DFT results

Ba3Al2Ge2 (C2/m)
functional: r2SCAN
optical absorption per unit volume of a small spherical particle in water between 400 and 700 nm: 13 μm²/μm³
optical absorption per unit volume of a small spherical particle in water between 700 and 1350 nm: 6.4 μm²/μm³

rhombohedral PSc2Te (No. 166)
functional: r2SCAN
reflectance at 450 nm: 32 %
reflectance at 550 nm: 33 %
reflectance at 633 nm: 35 %
reflectance at 650 nm: 36 %

orthorhombic dimanganese boride, neutral B vacancy defect (v(B)), B-rich
functional: r2SCAN
unrelaxed defect formation energy: 1.87 eV
total moment difference (final − initial): 0.0 Bohr magnetons

monoclinic IO7VZn2 (No. 7)
functional: r2SCAN
largest longitudinal piezoelectric stress constant: 1.03 C/m²
largest longitudinal piezoelectric charge coefficient: 10.6 pC/N
largest piezoelectric shear constant d: 24.0 pC/N
hydrostatic d coefficient magnitude: 10.1 pC/N
effective g33 along the optimum direction: 81.9 mV m/N
max. thickness-mode k²: 8.0 %

tetragonal B2Ru5WY2 (No. 127)
functional: r2SCAN
optical absorption per unit volume of a small spherical particle in water between 400 and 700 nm: 8.5 μm²/μm³
optical absorption per unit volume of a small spherical particle in water between 700 and 1350 nm: 4.0 μm²/μm³

Sc2HfZrO (P4/mmm)
functional: r2SCAN
occupation n_2p per O atom: 4.9
occupied O 2p band center relative to the Fermi level: -6.27 eV

orthorhombic BaS6 (No. 61)
functional: r2SCAN+rVV10
convex hull distance ΔE_hull: 92 meV/atom
energy of cohesion: 3.62 eV atom⁻¹
crystal density: 3.12 g/cm³

rhombohedral yttrium carbodiimide (No. 167), P substitutional on N (P(N)), chemical potentials set by the host's decomposition products
functional: r2SCAN with HSE06 band edges
remark: further charges may be stable
formation energy at the VBM for charge state -2: 12.35 eV
formation energy at the VBM for charge state -3: 17.63 eV
formation energy at the VBM for charge state -4: 22.40 eV

monoclinic AgCu2Zn8 (No. 12)
functional: r2SCAN
bulk modulus B: 110 GPa

Cu2ZnMnIn2O6 (Pm)
functional: r2SCAN+U
largest local moment: 4.12 Bohr magnetons
magnetization: 0.00 T
energy of the lowest non-ferromagnetic order relative to the ferromagnetic state: -16 meV per magnetic atom

monoclinic HoO7Si2Tb (No. 5)
functional: r2SCAN
electron effective mass m*: 0.53 m0

orthorhombic Co2Si4VWZr2 (No. 21)
functional: SevenNet-0 (machine-learned potential)
bulk modulus B: 180 GPa

trigonal AlRe8Ti3 (No. 156), biaxially strained by +1.5% in the (0001) plane
functional: PBEsol
E(ε) − E(0): 8.755 meV/atom
average in-plane normal stress (+ tensile, − compressive): 5.898 GPa

YMg2Ga3 (P-3m1)
functional: r2SCAN
wavelength of the reflectance dip: 520 nm
reflectance R(λ_dip): 64 %

CuAu-ordered copper indium sulfide
functional: PBEsol
cell length a: 3.903 Å
lattice constant c: 5.452 Å
crystal density: 4.848 g/cm³
avg. NN distance rNN: 2.334 Å
mean nearest-neighbour (NN) distance of indium for a coordination number of 4: 2.485 Å
measured: a = 3.932, c = 5.498 Å (single crystal, single-crystal X-ray diffraction); CuInS2 (roquesite, I-42d): density 4.8 g/cm³ (calculated from X-ray cell)

rhombohedral As3Ba8Cl4P (No. 166)
functional: r2SCAN+rVV10
average Bader volume of Ba: 30.1 Å^3
average Bader volume of As: 46.2 Å^3
average Bader volume of P: 43.9 Å^3
average Bader volume of Cl: 36.7 Å^3